First-principles data

1. hexagonal Ca<sub>2</sub>ZnSn<sub>3</sub> in P6<sub>3</sub>/mmc: r2SCAN bulk modulus 43 GPa
2. monoclinic Sr<sub>2</sub>HfPtO<sub>6</sub> in C2/m: r²SCAN+D3(BJ)-ATM volume 12.9 Å³/atom
3. tetragonal Pd<sub>6</sub>AgAu in P4/mmm: r2SCAN elastic constant (C11) 203 GPa, elastic constant (C12) 150 GPa, elastic constant (C13) 147 GPa, elastic constant (C33) 203 GPa, elastic constant (C44) 73.0 GPa, elastic constant (C66) 77.5 GPa
4. tetragonal BaMo<sub>2</sub>O<sub>4</sub> in I4<sub>1</sub>/amd, same cell size and shape as CaMo<sub>2</sub>O<sub>4</sub>: LDA+U largest spin moment on one atom 2.318 μB
5. cubic CsCuSeS<sub>3</sub> in P2<sub>1</sub>3: r²SCAN+rVV10 bulk modulus 16 GPa
6. CdI2-type TiCl<sub>2</sub> in P-3m1: AM05 (remark: it relaxed far from the starting structure) lattice constant a 3.220 Å, lattice constant c 9.576 Å; vs measured: a = 3.561, c = 5.875 Å
7. CuSn2GaO4 in C2/m: PBEsol volume 13.8 Å³/atom
8. orthorhombic Li<sub>2</sub>Sr<sub>2</sub>Zn in Immm: r²SCAN+rVV10, with independent particles film's extinction coefficient k at 365 nm 1.67, film's refractive index n at 365 nm 0.70
9. orthorhombic Ta<sub>4</sub>ZrNbW<sub>2</sub>Co<sub>4</sub> in Amm2, (001) biaxial strain, ε = +0.75%: PET-OMAD-S (machine-learned potential) lowest optical phonon at the zone centre (negative if imaginary) 82.76 cm⁻¹
10. monoclinic PdSe<sub>2</sub> in P2<sub>1</sub>/c: r²SCAN+rVV10 lowest optical phonon at the zone centre (negative if imaginary) 77.68 cm⁻¹
11. monoclinic Rb<sub>3</sub>Y<sub>2</sub>ThS<sub>6</sub> in C2/m: r²SCAN+rVV10 plasma frequency 2.10 eV, rms Fermi velocity 3.60 ×10⁵ m/s, resistivity times mean free path 41.5 ×10⁻¹⁶ Ω m², lowest plasma frequency 1.74 eV, highest plasma frequency 2.28 eV, resistivity times mean free path along best axis 36.6 ×10⁻¹⁶ Ω m²
12. monoclinic Ag<sub>2</sub>HfS<sub>2</sub>Se in C2/m, uniaxial strain ε = -1% along [010]: HSE06 longest distance from Se to its first shell of neighbours 3.119 Å, mean transverse strain 0.328 %
13. orthorhombic Mg<sub>2</sub>CdZn<sub>2</sub>Se<sub>5</sub> in Imm2: r²SCAN+rVV10 volume 25.0 Å³/atom
14. orthorhombic La<sub>7</sub>Ru<sub>2</sub>Ge<sub>2</sub> in Imm2: r2SCAN mean interband ε2 from 800 to 2500 nm 32
15. monoclinic Sr<sub>2</sub>YAgS<sub>4</sub> in P2/m, same cell size and shape as Sr<sub>2</sub>YAgSe<sub>4</sub>: DD-RSH-CAM theoretical smallest direct gap 3.286 eV
16. Ca3Sn2O7 in Cmc21, (100) surface, ending in O over Ca: r2SCAN outer atoms move out from slab middle (O) -0.02 Å
17. zircon-type LuPO<sub>4</sub>: PET-OMat, Reuss's bound at 300 K, on a structure that the potential relaxed and DFT didn't bulk modulus 137 GPa; vs measured: bulk modulus 169.3 GPa (Hill average of elastic constants measured by Brillouin scattering)
18. tetragonal Ta<sub>2</sub>MnRu in P4/mmm: MACE-MPA-0 (machine-learned potential) lowest optical phonon at the zone centre (negative if imaginary) 91.28 cm⁻¹
19. tetragonal FeRh<sub>4</sub>CuGa<sub>2</sub> in P4/mmm: r2SCAN elastic constant (C11) 359 GPa, elastic constant (C12) 120 GPa, elastic constant (C13) 174 GPa, elastic constant (C33) 299 GPa, elastic constant (C44) 116 GPa, elastic constant (C66) 61.7 GPa
20. YMg2Zn2 in I4/mmm: r2SCAN theoretical band gap 0.00 eV
21. tetragonal La<sub>6</sub>PdZn in I4/mmm: r2SCAN mean Bader basin volume (La) 32.6 Å³, mean Bader basin volume (Pd) 31.5 Å³, mean Bader basin volume (Zn) 27.4 Å³
22. manaksite (KNaMnSi<sub>4</sub>O<sub>10</sub>): r²SCAN+U theoretical least direct gap 3.19 eV
23. tetragonal Pd<sub>5</sub>SnTe<sub>2</sub> in I4/mmm: r2SCAN volume 20.4 Å³/atom
24. tetragonal Al<sub>2</sub>CS in I-42d, hole carriers: HSE06 with spin–orbit coupling highest power factor over relaxation time (300 K) 27 ×10¹⁰ W/(m K² s), highest power factor over relaxation time (600 K) 75 ×10¹⁰ W/(m K² s), highest power factor over relaxation time (900 K) 120 ×10¹⁰ W/(m K² s)